{"compound": "CaVF6", "space_group": "C2/m", "method": "r2SCAN+U", "average volume per atom [Å^3/atom]": 16.1}
{"compound": "Cs3U2O6(PO4)", "space_group": "C2/c", "method": "DFT-r2SCAN", "mh* (5° from c) [m0]": 19, "b-axis hole mass mh,b [m0]": 26, "valence-band hole effective mass at an angle of 5° to the reciprocal axis a* [m0]": 36}
{"compound": "SrMg2PtIn", "space_group": "I4mm", "method": "DFT-r2SCAN", "ρλ along the worst axis [×10⁻¹⁶ Ω m²]": 12.7}
{"compound": "Hf7As2P2", "space_group": "Imm2", "method": "DFT-r2SCAN", "density of states at the Fermi level with spin-orbit coupling [per eV per atom]": 0.50}
{"compound": "Ba5Sr6", "space_group": "Immm", "method": "DFT-r2SCAN", "mass per unit volume [g/cm³]": 2.90}
{"compound": "CsCl-type ZrOs", "system": "(210) slab", "method": "DFT-r2SCAN", "surface energy [J/m^2]": 2.77}
{"compound": "HfIr3", "space_group": "Pm-3m", "method": "DFT-r2SCAN", "average volume per atom [Å^3/atom]": 15.3, "measured": "volume = 15.23 Å³/atom (diffraction)"}
{"compound": "Rb3FeO3", "space_group": "C2/m", "method": "r2SCAN+U", "electron effective mass mn* (density of states) [m0]": 0.62, "electron effective density of states (Nc) at 300 K [cm^-3]": 1.2e+19, "energy offset of the next same-spin conduction band [eV]": 0.56, "hole effective mass mh* [m0]": 13, "mdh* [m0]": 9.5, "effective density of states at the valence band edge at 300 K [cm^-3]": 7.4e+20}
{"compound": "TlNbO4", "space_group": "P2/c", "method": "DFT-r2SCAN", "calculated band gap [eV]": 2.62}
{"compound": "PdCo2Sn4", "space_group": "C2/m", "system": "biaxially strained by -0.8% in the (100) plane", "method": "DFT-PBEsol", "N(E) within ~0.2 eV of EF [states/eV per atom]": 0.641, "elastic strain energy [meV per atom]": 1.431, "⟨σ∥⟩ (tension positive) [GPa]": -1.681}
{"compound": "m-hafnium(IV) oxide", "system": "lutetium replacing hafnium next to silicon replacing hafnium", "method": "DFT-HSE06", "ε(0/-) − Ev [eV]": 0.98, "Ec − ε(0/-) [eV]": 4.70}
{"compound": "tetragonal ZrAl3(001) grown on tetragonal KN3(112)", "method": "r2SCAN+rVV10", "remark": "this method failed a lab check: work of separation", "work of separation (WoS) [J/m^2]": 0.69}
{"compound": "LaMg5Ga3", "space_group": "Cmcm", "method": "DFT-r2SCAN", "average volume per atom [Å^3/atom]": 22.6}
{"compound": "Tl2Sr3O6", "space_group": "Pbam", "method": "r2SCAN shifted to the HSE06 gap", "calculated absorption onset energy minus bandgap [eV]": 0.55, "photon energy hν at the 10 per micron onset of direct absorption [eV]": 2.99, "coefficient of direct absorption for 589 nm light [per μm]": 0.13, "limiting efficiency of a 0.5-micrometre-thick solar cell based on the direct absorption spectrum [%]": 12.9}
{"compound": "CuHgSBr", "space_group": "Pmma", "method": "DFT-HSE06", "calculated Eg (direct) [eV]": 1.98, "calculated E_gap with SO coupling [eV]": 1.91, "calculated SOC-corrected minimum direct gap [eV]": 2.00}
{"compound": "HfTi3O8", "space_group": "P-1", "system": "N on O's site, site 2i at 0.04 0.04 0.38", "method": "r2SCAN with HSE06 band edges", "remark": "further charges may be stable", "ε(3+/-) − Ev [eV]": 1.57, "Ec − ε(3+/-) [eV]": 2.49}
{"compound": "ZnIn2CrO6", "space_group": "P1", "system": "at a temperature of 600 K", "method": "r2SCAN+U", "median phonon MFP for thermal transport [nm]": 17, "median heat-carrier speed [km/s]": 3.0, "thermal-conductivity-weighted median phonon lifetime [ps]": 5.1}
{"compound": "Mg2Ni3Si Laves phase", "method": "DFT-r2SCAN", "average net Bader charge per Mg atom [e]": 1.59, "average net Bader charge per Ni atom [e]": -0.95, "average net Bader charge per Si atom [e]": -0.34}
{"compound": "Al4SnO7", "space_group": "Pmn2_1", "method": "DFT-r2SCAN", "remark": "signs depend on the cell's orientation", "e15 coefficient [C m⁻²]": -0.13, "e24 coefficient [C m⁻²]": -0.16, "e31 coefficient [C m⁻²]": -0.19, "e32 coefficient [C m⁻²]": -0.22, "e33 coefficient [C m⁻²]": -1.02}
{"compound": "Nb2BSb", "space_group": "P6_3/mmc", "method": "DFT-r2SCAN", "number of electrons in occupied 5p states per Sb atom": 3.3, "Sb 5p-band center vs. EF (occupied states) [eV]": -3.58}
{"compound": "KH", "space_group": "Fm-3m", "system": "Cd on K's site, in equilibrium with the phases into which the crystal would decompose", "method": "r2SCAN with HSE06 band edges", "remark": "further charges may be stable", "defect formation energy at the valence band maximum (q = +1) [eV]": -0.86, "defect formation energy at the valence band maximum (q = 0) [eV]": 2.17, "defect formation energy at the valence band maximum (q = -1) [eV]": 5.08}
{"compound": "Sr2Pd3SnAs4", "space_group": "P-4m2", "method": "DFT-HSE06", "calculated E_gap with SO coupling [eV]": 0.00}
{"compound": "V3Sn", "space_group": "Pm-3n", "method": "DFT-r2SCAN", "rigidity modulus [GPa]": 74.4, "Young's modulus of elasticity [GPa]": 184, "ν": 0.24, "mass per unit volume [g/cm³]": 7.10, "bulk modulus B [GPa]": 117, "AU": 0.23}
{"compound": "NaLiAu2F8", "space_group": "C2/m", "system": "+3.6% equibiaxial strain in (001), other strain components zero", "method": "SevenNet-0 (machine-learned potential)", "elastic strain energy [meV per atom]": 8.421, "⟨σ∥⟩ (tension positive) [GPa]": 2.213}
{"compound": "HgGa2Br8", "space_group": "C2/m", "method": "r2SCAN+rVV10", "principal component of the electric field gradient at the gallium site [×10²¹ V/m²]": -3.96, "EFG asymmetry parameter η at the Ga site": 0.81, "Ga quadrupolar coupling magnitude [MHz]": 16.4, "highest pure quadrupole resonance frequency of gallium [MHz]": 9.05}
{"compound": "La3ScZn4", "space_group": "P4/mmm", "system": "titanium replacing scandium, 1/4 substitution", "method": "DFT-HSE06", "N(E) within ~0.4 eV of EF [states/eV per atom]": 0.794}
{"compound": "Ti5NiRu4", "space_group": "P4/mmm", "method": "DFT-r2SCAN", "average volume per atom [Å^3/atom]": 14.2}
{"compound": "CuAu3", "space_group": "I-43m", "system": "(310) slab", "method": "DFT-r2SCAN", "surface energy [J/m^2]": 1.07}
{"compound": "CaAs", "space_group": "P-62m", "method": "BEEF-vdW", "N(E) within ~0.4 eV of EF [states/eV per atom]": 0.102}
{"compound": "C2N2Se2", "space_group": "P2_12_12_1", "method": "r2SCAN+rVV10", "calculated band gap [eV]": 2.57}
{"compound": "AuInS", "space_group": "P2_1/c", "method": "DFT-r2SCAN", "bulk modulus divided by modulus of rigidity": 2.41, "longitudinal wave speed cL [km/s]": 3.28, "transverse sound velocity [km/s]": 1.70, "average sound velocity [km/s]": 1.90, "Debye temperature θD [K]": 198, "amorphous limit of the lattice thermal conductivity [W/(m·K)]": 0.46}
{"compound": "HfZnNiAl", "space_group": "F-43m", "method": "DFT-r2SCAN", "calculated band gap [eV]": 0.00}